ZrN(100)/Ba2ZnSb2(010) stack by r²SCAN+rVV10 -> minimum distance across the interface d_min 3.15 angstrom, potential step due to the interface dipole -0.44 eV
ordered WSe0.5S1.5 (Pm, no. 6), F_Se, in the growth that favours it most by r²SCAN+rVV10 with HSE06 band edges -> E_form (EF at midgap) 1.78 eV
WCo4 (I4/m, no. 87) by HSE -> net magnetization 1.13 Bohr magnetons per atom
MgP2O6 (C2/c, no. 15), V_O, site 8f at 0.03 0.38 0.4, in the growth that favours it most by r²SCAN with HSE06 band edges (remark: further charges may be stable) -> ΔEf(q = +2) with the Fermi energy at the VBM -2.35 eV, ΔEf(q = +1) with the Fermi energy at the VBM -1.02 eV, ΔEf(q = 0) with the Fermi energy at the VBM 1.01 eV
MgAu14In (Amm2, no. 38), V_In^×, In-rich by r²SCAN -> defect formation enthalpy ΔHf 1.01 eV
SnC (P42/mnm), +1% uniaxial strain along [001], other dimensions held by r²SCAN -> total energy per atom referenced to zero strain 1.488 meV/atom, uniaxial stress (tension positive) 2.803 GPa
Cs2NaTl3Br6 (C2/m, no. 12) by r²SCAN+rVV10 -> abs(CQ) for Na 1.05 MHz, Na NQR frequency ν_NQR (highest line) 0.553 MHz
Bi2CrSbS6 (P21/m) by r²SCAN -> V/N 24.2 A^3/atom
CrMnRh4Al2 (P4/mmm, no. 123) by r²SCAN -> net magnetization 0.90 Bohr magnetons per atom
HfPdSi2 (Pmc21) by r²SCAN+rVV10+SOC (remark: doubtful: it includes the strain energy of another functional's geometry) -> enthalpy of formation -0.46 eV per atom
CaMnRhSi2 (I-4m2, no. 119) by r²SCAN -> ⟨q_Bader⟩(Ca) 1.39 e, ⟨q_Bader⟩(Mn) 0.43 e, ⟨q_Bader⟩(Rh) -1.11 e, ⟨q_Bader⟩(Si) -0.35 e
ordered CuAlSe1.5S0.5 (C2, no. 5), holes by r²SCAN+SOC -> maximum S²σ/τ at 300 K for abs(S) ≥ 100 μV/K 8.1 ×10¹⁰ W/(m K² s)
C5H15NO7P2 (P-1, no. 2) by r²SCAN+rVV10 -> elastic constant C24 1.9 GPa, elastic constant C25 -1.0 GPa, elastic constant C26 -2.7 GPa, elastic constant C34 -3.1 GPa, elastic constant C35 -0.8 GPa, elastic constant C36 2.3 GPa
TlGaCl3F3 (P1) by GGA-PBEsol (remark: doubtful) -> mean electronic dielectric constant ε∞ 4.046, zero-frequency electronic refractive index (directional average) 2.011
Ba2CaAl (P4mm, no. 99), on the lattice of Sr2CaAl by r²SCAN -> DOS within ~0.2 eV of EF 1.171 states/eV per atom, ⟨vF⟩ 2.809 10⁵ m/s, polarization-averaged intraband plasma energy 2.918 eV, intraband plasma energy for polarisation parallel to the basal plane 3.314 eV, c-axis Drude plasma frequency 1.893 eV, direction-averaged ρλ 21.76 10⁻¹⁶ Ω m²
pyrite-type SnO2 (Pa-3, no. 205), at 300 K by r²SCAN -> frequency at 50% cumulative lattice thermal conductivity for 100 nm grains 135 cm^-1, frequency at 90% cumulative lattice thermal conductivity for 100 nm grains 259 cm^-1
MoPdAu (I4mm, no. 107) by r²SCAN -> electron occupation of the 4d subshell per molybdenum atom 5.2, barycentre of the filled part of the Mo 4d band referenced to the Fermi energy -2.62 eV, electron occupation of the 4d subshell per palladium atom 9.2, barycentre of the filled part of the Pd 4d band referenced to the Fermi energy -3.38 eV, electron occupation of the 5d subshell per gold atom 9.6, barycentre of the filled part of the Au 5d band referenced to the Fermi energy -5.02 eV
Tl2SrCdCl6 (R-3, no. 148) by r²SCAN+SOC -> spin splitting ΔEVB 0.00 meV, valence-band spin-splitting constant 0.00 eV Å, spin-orbit-induced spin splitting in the conduction band 0.00 meV, conduction band spin splitting parameter αc 0.00 eV Å
Ce2CS (R-3m) by HSE -> computed electronic band gap 0.09 eV
CeBiTe (P4/nmm, no. 129), -1.5% biaxial strain in the (100) plane by GGA-PBEsol -> c 9.007 angstrom, ρ_calc 9.030 g/cm3, mean NN distance 3.151 angstrom, minimum first-shell coordination distance d_min of Bi 3.120 angstrom, d_max from Bi to its first coordination shell 3.403 angstrom, perpendicular strain ε⊥ along the (100) normal 1.422 % [experiment: unstrained CeBiTe (P4/nmm): a = 4.459, c = 9.472 Å (single crystal, 298 K, single-crystal X-ray diffraction)]
PtTiO4 (I41md, no. 109) by r²SCAN -> ε∞ 8.42, ionic contribution to the dielectric constant 27.8, refr. index 2.90, Δn 0.253, normal-incidence reflectivity from ε∞ 0.238, electronic contribution to the polarizability 10.9 Å³ per formula unit
CaGa2Se4 (Cccm, no. 66) by r²SCAN+rVV10 -> Vzz at the Ca nucleus 0.95 ×10²¹ V/m², asymmetry parameter of the electric field gradient at Ca 0.89, abs(CQ) for Ca 0.936 MHz, Ca NQR frequency ν_NQR (highest line) 0.183 MHz, Vzz at the Ga nucleus -2.42 ×10²¹ V/m², asymmetry parameter of the electric field gradient at Ga 0.59
ordered Mg0.25Zn0.75Se (P-43m, no. 215), temperature: 300 by r²SCAN -> κL along c at 300 K (r2SCAN-BTE) 13.23 W m⁻¹ K⁻¹, lattice thermal conductivity enhancement on isotopic purification at 300 K (r2SCAN) 5.4 %
Sr2Zn3Al4Si (P-4m2, no. 115) by r²SCAN -> D(EF) 0.28 per eV per atom
K2Sb4S7 (C2/c, no. 15), at 300 K by r²SCAN+rVV10 -> 50% thermal conductivity accumulation frequency 26 cm^-1, 90% thermal conductivity accumulation frequency 110 cm^-1
C16H22O14P4Pr2 (P-1, no. 2) by r²SCAN+rVV10 (remark: 4f levels left out) -> energy above the convex hull 95 meV/atom, ρ_calc 2.44 g/cm3
CaLaB (Cmcm, no. 63) by r²SCAN -> logarithmic volume derivative of the magnetic moment 9.75, bulk modulus B 33.9 GPa
Ga2S3 (I41md, no. 109), Co_Ga, 1 in 16 by r²SCAN+rVV10 -> computed energy gap between occupied and unoccupied states 0.394 eV
SrZnO2 (Pnma, no. 62) by derived from HSE06, and from the Bethe-Salpeter equation (on r²SCAN's bands, from G0W0's gap), with any spin-orbit correction -> excitation energy of the lowest optically active exciton, including any spin-orbit correction 4.14 eV
Mg2MnRh9 (P4/mmm) by r²SCAN -> Mn 3d projected DOS at the Fermi level (states/eV per Mn atom) 0.59, Rh 4d projected DOS at the Fermi level (states/eV per Rh atom) 1.12
La5Cu2Au (I4/mcm, no. 140) by r²SCAN -> V/N 28.3 A^3/atom
BaMoF5 (C2/c, no. 15) by r²SCAN+U and HSE06 -> ε∞ 2.15, ionic contribution to the dielectric constant 3.27, refr. index 1.47, Δn 0.013, normal-incidence reflectivity from ε∞ 0.036, electronic contribution to the polarizability 9.08 Å³ per formula unit